At the GGA-PBEsol level, intermetallic V7Cr (I4/mmm, #139) (under biaxial strain of +1.5% in the (001) plane) (remark: without LO-TO splitting) shows a highest zone-center phonon of 282 cm⁻¹.
According to SevenNet-0 (machine-learned potential), barium aluminum niobium oxide (Ba2AlNbO6) (Fm-3m, #225) (remark: without LO-TO splitting) has a highest zone-center phonon of 727 cm⁻¹.
At the PET-OMAD-S (machine-learned potential) level, CaCu4P2 (R-3m) (+1% biaxial strain in the (0001) plane, other dimensions held) (remark: without LO-TO splitting) shows a highest zone-center phonon of 296 cm⁻¹.
According to r²SCAN, intermetallic LaMnGa (P4/nmm, #129) (remark: not the ground state; doubtful; without LO-TO splitting) has a highest zone-center phonon of 195 cm⁻¹.
At the PET-MAD-S 1.6 (machine-learned potential) level, cubic perovskite BaMoO3 (under biaxial strain of +3.6% in the (001) plane) (remark: without LO-TO splitting) shows a highest zone-center phonon of 556 cm⁻¹.
According to GGA-PBEsol, L12 FePt3 (Pm-3m, #221) ([110] axis strained by +3%, remaining dimensions unchanged) (remark: not the ground state; without LO-TO splitting) has a highest zone-center phonon of 184 cm⁻¹.
At the GGA-PBEsol level, RaMgAsH (P3m1, #156) (remark: without LO-TO splitting) shows a highest zone-center phonon of 949 cm⁻¹.
According to r²SCAN, scandium tungsten nitride (ScWN3) (R3c, #161) (remark: without LO-TO splitting) has a highest zone-center phonon of 961 cm⁻¹.
At the GGA-PBEsol level, Cs2GeClBr5 (I4mm, #107) (remark: without LO-TO splitting) shows a highest zone-center phonon of 273 cm⁻¹.
At the PET-MAD-S 1.6 (machine-learned potential) level, Ca2TeH2 (I4/mmm, #139) (remark: without LO-TO splitting) shows a highest zone-center phonon of 977 cm⁻¹.
According to rigid-ion Morse (force field), magnesium tin oxide (MgSnO3) (P21/m, #11) (ε_[010] = -0.8%, uniaxial) (remark: without LO-TO splitting) has a highest zone-center phonon of 781 cm⁻¹.
According to r2SCAN+rVV10, C4H9NaO7 (P-1) (remark: without LO-TO splitting) has a highest zone-center phonon of 3651 cm⁻¹.
At the HSE06 level, LiBa4AgC2O10 (I-42m, #121) (remark: without LO-TO splitting) shows a highest zone-center phonon of 1475 cm⁻¹.
At the SevenNet-l3i5 (machine-learned potential) level, VCr2InB4 (Pmmm) (remark: without LO-TO splitting) shows a highest zone-center phonon of 937 cm⁻¹.
According to r²SCAN, B3PAsSb (Imm2, #44) (under 6 GPa) (remark: without LO-TO splitting) has a highest zone-center phonon of 762 cm⁻¹.
When unstrained Ca2CuO3 (Immm) is measured, the highest zone-centre phonon is 670 cm⁻¹ (powder, FTIR transmission). At the GGA-PBEsol level, calcium copper oxide (Ca2CuO3) (Immm, #71) (under biaxial strain of +1% in the (100) plane) (remark: without LO-TO splitting) shows a highest zone-center phonon of 619 cm⁻¹.
At the MACE-MPA-0 (machine-learned potential) level, chromium arsenide (Cr3As) (Pm-3n, #223) (remark: without LO-TO splitting) shows a highest zone-center phonon of 264 cm⁻¹.
At the r2SCAN+rVV10 level, barium magnesium selenide (BaMg2Se3) (Immm, #71) (remark: without LO-TO splitting) shows a highest zone-center phonon of 288 cm⁻¹.
At the rVV10 level, CuSiO3 (Pmma, #51) (under biaxial strain of -0.5% in the (001) plane) (remark: not the ground state; without LO-TO splitting) shows a highest zone-center phonon of 1019 cm⁻¹.
According to PET-OMat-S (machine-learned potential), Cd4HgS4Te (Imm2, #44) (under biaxial strain of +2% in the (001) plane) (remark: without LO-TO splitting) has a highest zone-center phonon of 249 cm⁻¹.
At the r²SCAN level, lanthanum palladium gallium silicide (LaPdGa2Si) (I4mm, #107) (remark: without LO-TO splitting) shows a highest zone-center phonon of 324 cm⁻¹.
At the HSE06 level, NbAgNi4 (F-43m) (remark: without LO-TO splitting) shows a highest zone-center phonon of 399 cm⁻¹.
According to r2SCAN+U, magnesium vanadium oxide (MgV3O8) (Cm, #8) (remark: has imaginary modes; without LO-TO splitting) has a highest zone-center phonon of 1019 cm⁻¹.
According to PET-OMAD-S (machine-learned potential), cesium magnesium rhodium chloride (CsMgRhCl6) (P312, #149) (remark: without LO-TO splitting) has a highest zone-center phonon of 330 cm⁻¹.